Calculations on Sr2HfIrO6 (C2/m) with r2SCAN meta-GGA (remark: has imaginary modes; without LO-TO splitting) yield a highest zone-center phonon of 831 cm⁻¹. Calculations on struvite-type TlMgPO4·6H2O with r²SCAN+rVV10 (remark: has imaginary modes; without LO-TO splitting) yield a highest zone-center phonon of 3508 cm⁻¹. Calculations on Pt2Cu3 (R-3m) with r2SCAN meta-GGA (remark: without LO-TO splitting) yield a highest zone-center phonon of 250 cm⁻¹. Calculations on tetragonal HfThCl8 (I-4m2, tetragonal) with CAM-B3LYP+SOC (remark: without LO-TO splitting) yield a highest zone-center phonon of 348 cm⁻¹. Calculations on rhombohedral In2Al3P2Sb3 (R3m, rhombohedral) with PET-OMat-S (machine-learned potential) (remark: without LO-TO splitting) yield a highest zone-center phonon of 409 cm⁻¹. With r2SCAN meta-GGA, we obtain for BaZnOS (P63mc) (remark: without LO-TO splitting) a highest zone-center phonon of 607 cm⁻¹. With MEAM (force field), we obtain for Ti7Ni6 (R-3m) (remark: without LO-TO splitting) a highest zone-center phonon of 336 cm⁻¹. With r²SCANh, we obtain for HgBeSe2 (I-42d) (remark: without LO-TO splitting) a highest zone-center phonon of 488 cm⁻¹. Calculations on trigonal B3PAsSb (P3m1, trigonal) with DFT (PBEsol) (remark: without LO-TO splitting) yield a highest zone-center phonon of 778 cm⁻¹. Calculations on monoclinic silica (P21/c, monoclinic) (-2% biaxial strain in the (001) plane) with r2SCAN meta-GGA (remark: doubtful; without LO-TO splitting) yield a highest zone-center phonon of 1271 cm⁻¹. Experimentally, unstrained SiO2 (rutile (stishovite), P42/mnm) has a highest zone-centre phonon of 967 cm⁻¹ (Raman scattering). Calculations on tetragonal Os6AlSi (P4/mmm, tetragonal) with HSE06 hybrid DFT (remark: without LO-TO splitting) yield a highest zone-center phonon of 298 cm⁻¹. Calculations on 2H-tungsten diselenide (-1% uniaxial strain along [0001]) with rev-vdW-DF2 (remark: without LO-TO splitting) yield a highest zone-center phonon of 301 cm⁻¹. In experiments on unstrained WSe2 (P63/mmc), the highest zone-centre phonon is 310 cm⁻¹ (resonant Raman scattering). Calculations on monoclinic vanadium(II) phosphate (P21/c, monoclinic) with r²SCAN+U (remark: without LO-TO splitting) yield a highest zone-center phonon of 1117 cm⁻¹. Calculations on orthorhombic PdPtSi2 (Pmc21, orthorhombic) with DFT (PBEsol) (remark: without LO-TO splitting) yield a highest zone-center phonon of 395 cm⁻¹. With r2SCAN meta-GGA, we obtain for cubic Rb2MgHgF6 (Fm-3m, cubic) (remark: without LO-TO splitting) a highest zone-center phonon of 502 cm⁻¹. With WC, we obtain for hexagonal BaAgBi (P63/mmc, hexagonal) (remark: without LO-TO splitting) a highest zone-center phonon of 138 cm⁻¹.